First-principles data

formula  symmetry  case  theory  atomic volume [Å³ per atom]  experiment
hexagonal HgO  -  biaxially strained by +0.75% in the (10-10) plane  r²SCAN+D3(BJ)  16.3  unstrained HgO (Imm2): volume 16.13 Å³/atom (diffraction)
C6H4N2Se  P21/c  -  PET-OMAD-S+D3(BJ) (machine-learned potential)  11.1  volume 12.63 Å³/atom (291 K, diffraction)